Calculated properties

At the r²SCAN+rVV10 level, Fe2RhPdAl4 (R-3m) shows a volume of 12.7 A^3/atom. According to r²SCAN+U, KNi(CO3)2 (R-3) (remark: metallic, and in good metals electrons carry most of the heat) has a bulk/shear modulus ratio of 2.01, a P-wave velocity VP of 5.40 km s⁻¹, a shear wave velocity of 2.95 km s⁻¹, a mean sound velocity vm of 3.29 km s⁻¹, a Debye temperature of 426 K and a lower limit of lattice thermal conductivity of 1.2 W/m·K. According to r²SCAN, the beta-iron tetraphosphide (010) surface (terminated by FeP₂ over 2 P, from the bulk band edges) has a valence band maximum below the vacuum level of 5.33 eV. According to r²SCAN with HSE06 band edges, a Li-for-Zn substitution in thortveitite-type dizinc pyrophosphate (at the allowed chemical potentials that minimize its formation energy) (remark: further charges may be stable) has a defect formation energy with EF halfway between the VBM and CBM of -0.27 eV. According to r²SCAN, the AlPd₈Fe₂ (001) surface (C2/m) (thickness t = 5.8 Å) has a workfunction of 4.44 eV. According to r²SCAN with HSE06 band edges, interstitial O in calcite-type InBO3 (R-3c) (in the growth that favours it most) has an E_form at the VBM (q = +2) of 2.88 eV, an E_form at the VBM (q = +1) of 2.92 eV, an E_form at the VBM (q = 0) of 3.92 eV, an E_form at the VBM (q = -1) of 6.45 eV and an E_form at the VBM (q = -2) of 9.36 eV. According to r²SCAN shifted to the HSE06 gap, ErLi₂SbS₄ (P2/m) has a RI (long-wavelength limit) of 2.79, an electronic dielectric constant of 7.77, an index of refraction at 589 nm of 3.10, a double refraction at long wavelengths of 0.199, a double refraction for 589 nm light of 0.301 and a direct optical absorption onset E_onset at 1 μm⁻¹ of 2.50 eV. At the LAK level, a nanosheet of B₂NSb (biaxially strained in plane by +0.75%) shows a strain energy per atom of 1.158 meV atom⁻¹ and an avg. in-plane σ2D (tension > 0) of 0.794 N/m. At the r²SCAN+SOC level, Pt₂CsSe₃ (R3̄m) (remark: The undoped crystal's own electrons and holes change the coefficient by 10 μV/K or more up to 10¹⁹ per cm³ at 900 K, and the second set's often at heavier doping and lower temperature too. Those values, of which some even have their sign reversed, hang on the gap, and on giving electrons and holes the same relaxation time. r2SCAN usually makes a gap too narrow. HSE06 gives these bands a gap of 1.59 eV) shows a 600 K conductivity-to-relaxation-time ratio (undoped) of 0.00067 ×10¹⁸ per Ω m s and a 900 K conductivity-to-relaxation-time ratio (undoped) of 0.032 ×10¹⁸ per Ω m s. At the r²SCAN level, HgMn₃S₂Se₂ (R3m) (remark: not the ground state) shows a volume of 25.0 A^3/atom. At the r²SCAN+U+rVV10 level, Co₂AgRb₃Cl₈ (P3̄m1) shows an E_above_hull of 34 meV atom⁻¹ and a ρ of 3.20 g/cm3. At the PBEsol level, ZnPb₃S₃Se (P3m1) shows a hole effective mass (harmonic mean over directions) of 0.631 m_0. According to r²SCAN, FeMnP₂ (Pmc2₁) has a shear modulus μ of 128 GPa, an elastic modulus of 298 GPa, a Poisson's ratio of 0.16, a ρ of 6.06 g/cm3, a bulk modulus (K) of 146 GPa and a universal anisotropy index A^U of 0.21. At the HSE06 level, CaGa₃B₄O₁₂ (R32) shows a computed Eg (one spin channel) of 7.02 eV. At the rigid-ion Morse (force field) level, alpha-dilithium oxide (+3% strain applied along the [001] axis) (remark: without LO-TO splitting) shows a top zone-centre optical mode of 558 cm-1. As measured, unstrained Li2O (antifluorite, Fm-3m) has a highest zone-centre phonon of 520 cm⁻¹ (powder, Raman spectroscopy). According to r²SCAN+rVV10, Th3As4 (I-43d) has a formation enthalpy of -1.57 eV per atom. At the r²SCAN level, TiIn₂CaO₆ (R3) shows an E_above_hull of 95 meV atom⁻¹, an energy of cohesion of 5.41 eV per atom and a ρ of 5.52 g/cm3. According to BLYP, Cu2ZnTiS4 (Pmn21) has a computed Eg^dir of 1.050 eV. According to r²SCAN, AgMgLa (P6̄2m) has a ρ of 5.71 g/cm3, a ΔE vs. competing phases of -18 meV atom⁻¹, an energy of cohesion of 3.11 eV per atom and an electronic density of states at the Fermi level N(EF) of 1.04 per eV per atom. According to HSE06, Zn₂Ni₂NbTi (P3̄m1) has a computed energy gap of 0.00 eV. At the r²SCAN level, GaAlPd₂ (P4/mmm) shows a frequency of the lowest Γ-point optical mode (negative values denote imaginary frequencies) of 85.99 cm-1. At the PET-OMat-S+D3(BJ) (machine-learned potential) level, a Ta-for-Zr substitution in TiZrBa₂O₆ (P4mm) (1 of 4 replaced) shows a substitution energy E_sub of 1.26 eV. According to r²SCAN+rVV10 and r²SCAN, rocksalt sodium bromide has a strongest infrared line wavenumber of 149 cm-1, a maximum IR mode intensity of 199 km/mol, a total intensity of the IR-active modes of 199 km/mol and a largest ωLO among the polar modes of 214 cm-1. Experimentally, it has a zone-centre LO phonon of 209 cm⁻¹ (infrared reflectivity oscillator fit). According to HSE06, HgAg₂TlF₈ (F222) has a largest unsigned sphere-projected magnetic moment among silver sites of 0.61 μ_B.